Computed values

In the lab, PrP5O14 (P21/c) shows a density of 3.3 g/cm³ (monoclinic I). r2SCAN meta-GGA predicts that PrP5O14 (space group P21/c) (remark: 4f levels left out) has an energy above hull of 0.0 meV/atom and a density of 3.29 g/cm³. r2SCAN+rVV10 predicts that MgSb2Te4 (space group C2/m) has an energy above hull of 52 meV/atom, a cohesive energy of 2.82 eV/atom, a density of 5.80 g/cm³ and a formation energy with spin-orbit coupling of -0.324 eV/atom. r2SCAN+U gives IrCu3Cs2F12 (space group R-3m) an energy above hull of 2 meV/atom, a density of 5.00 g/cm³ and a formation energy with spin-orbit coupling of -2.182 eV/atom. r2SCAN meta-GGA gives CsBS3O11 (space group P21/c) an energy above hull of 0.0 meV/atom, a cohesive energy of 4.59 eV/atom and a density of 2.80 g/cm³. r2SCAN meta-GGA gives Ru2RbCs3O8 (space group P-3m1) an energy above hull of 3 meV/atom, a cohesive energy of 4.21 eV/atom and a density of 4.36 g/cm³. r2SCAN meta-GGA gives VCrS3 (space group R-3) an energy above hull of 31 meV/atom, a cohesive energy of 4.51 eV/atom and a density of 3.88 g/cm³. r2SCAN+U gives Cu3EuPb2Sr2O8 (space group P4/mmm) an energy above hull of 6 meV/atom, a density of 7.59 g/cm³ and a formation energy with spin-orbit coupling of -1.855 eV/atom. r2SCAN meta-GGA gives Cu3AsO6 (space group P-1) an energy above hull of 75 meV/atom, a cohesive energy of 4.02 eV/atom and a density of 5.92 g/cm³. r2SCAN meta-GGA gives AgEuFr2F6 (space group Fm-3m) an energy above hull of 0.0 meV/atom, a density of 6.66 g/cm³ and a formation energy with spin-orbit coupling of -2.987 eV/atom. r2SCAN+rVV10 gives GaKSe2 (space group C2/c) an energy above hull of 0.0 meV/atom, a cohesive energy of 3.47 eV/atom and a density of 3.96 g/cm³. r2SCAN+U gives Ti2CrBa3O9 (space group C2/m) an energy above hull of 42 meV/atom and a density of 6.21 g/cm³. r2SCAN+U gives monoclinic WO2 (space group P21/c) (remark: One compound that might be among its lowest competing phases, W8O21 (from the Materials Project, space group Pbam, with 116 atoms in its primitive cell), went uncalculated, so the energy above the hull may be too low) an energy above hull of 10 meV/atom. r2SCAN+rVV10 predicts that BiBa2TlS5 (space group Cmc21) has an energy above hull of 0.0 meV/atom, a cohesive energy of 4.11 eV/atom, a density of 5.73 g/cm³ and a formation energy with spin-orbit coupling of -1.323 eV/atom. r2SCAN+rVV10 gives BaLiSbCl6 (space group P312) an energy above hull of 68 meV/atom, a cohesive energy of 3.52 eV/atom, a density of 3.07 g/cm³ and a formation energy with spin-orbit coupling of -1.898 eV/atom. r2SCAN+rVV10 predicts that YKSiSe4 (space group P21) has an energy above hull of 0.0 meV/atom, a cohesive energy of 4.41 eV/atom and a density of 4.08 g/cm³. r2SCAN meta-GGA gives In3PbRb3O8 (space group R-3m) an energy above hull of 2 meV/atom, a cohesive energy of 3.96 eV/atom, a density of 6.23 g/cm³ and a formation energy with spin-orbit coupling of -1.615 eV/atom. r2SCAN meta-GGA gives PbZnMgAs2 (space group P3m1) an energy above hull of 7 meV/atom, a cohesive energy of 2.73 eV/atom, a density of 6.38 g/cm³ and a formation energy with spin-orbit coupling of -0.344 eV/atom. r2SCAN meta-GGA predicts that Ta2Ag2BaO7 (space group I4/mmm) has an energy above hull of 71 meV/atom, a cohesive energy of 6.06 eV/atom, a density of 8.07 g/cm³ and a formation energy with spin-orbit coupling of -2.425 eV/atom. r2SCAN+U+rVV10 predicts that Co2SbBr8 (space group C2/m) has an energy above hull of 95 meV/atom, a density of 4.33 g/cm³ and a formation energy with spin-orbit coupling of -0.512 eV/atom. r2SCAN+rVV10 gives ZrRb2Te3 (space group P21/c) an energy above hull of 0.0 meV/atom, a cohesive energy of 3.75 eV/atom, a density of 4.70 g/cm³ and a formation energy with spin-orbit coupling of -1.216 eV/atom. r2SCAN+rVV10 predicts that Cs2SnSe2S (space group C2/m) has an energy above hull of 0.0 meV/atom, a cohesive energy of 3.38 eV/atom, a density of 4.15 g/cm³ and a formation energy with spin-orbit coupling of -1.128 eV/atom. r2SCAN+U+rVV10 predicts that CrRbI3 (space group C2/c) has an energy above hull of 16 meV/atom, a density of 4.51 g/cm³ and a formation energy with spin-orbit coupling of -1.004 eV/atom. r2SCAN+rVV10 gives HgCd2Te3 (space group Cmc21) an energy above hull of 8 meV/atom, a cohesive energy of 2.21 eV/atom, a density of 6.45 g/cm³ and a formation energy with spin-orbit coupling of -0.390 eV/atom. r2SCAN+rVV10 predicts that Ga2LaKI6 (space group R3) has an energy above hull of 117 meV/atom, a cohesive energy of 3.10 eV/atom, a density of 4.15 g/cm³ and a formation energy with spin-orbit coupling of -1.096 eV/atom. r2SCAN+rVV10 gives C14H10Cl4FeO2S7 (space group P-1) an energy above hull of 228 meV/atom, a cohesive energy of 4.60 eV/atom and a density of 1.97 g/cm³. r2SCAN meta-GGA gives VScLa2S6 (space group P21/c) an energy above hull of 14 meV/atom, a cohesive energy of 5.55 eV/atom and a density of 4.30 g/cm³. r2SCAN meta-GGA gives LaSb3O9 (space group Cmcm) an energy above hull of 0.0 meV/atom, a cohesive energy of 4.87 eV/atom, a density of 6.25 g/cm³ and a formation energy with spin-orbit coupling of -2.004 eV/atom. r2SCAN meta-GGA gives Cu2Te2O5Br2 (space group P-4) an energy above hull of 0.0 meV/atom, a cohesive energy of 3.51 eV/atom, a density of 5.18 g/cm³ and a formation energy with spin-orbit coupling of -0.842 eV/atom. r2SCAN+rVV10 predicts that C19H13N (space group P-1) has an energy above hull of 168 meV/atom, a cohesive energy of 5.48 eV/atom and a density of 1.41 g/cm³. r2SCAN+rVV10 gives HgSrCl6 (space group P-1) an energy above hull of 94 meV/atom, a cohesive energy of 2.69 eV/atom, a density of 3.69 g/cm³ and a formation energy with spin-orbit coupling of -1.372 eV/atom. r2SCAN meta-GGA predicts that K2USnO6 (space group Fm-3m) has an energy above hull of 0.0 meV/atom, a cohesive energy of 5.31 eV/atom, a density of 6.16 g/cm³ and a formation energy with spin-orbit coupling of -2.583 eV/atom. r2SCAN meta-GGA gives CuLi2NaF6 (space group R3) an energy above hull of 13 meV/atom, a cohesive energy of 3.91 eV/atom and a density of 3.37 g/cm³.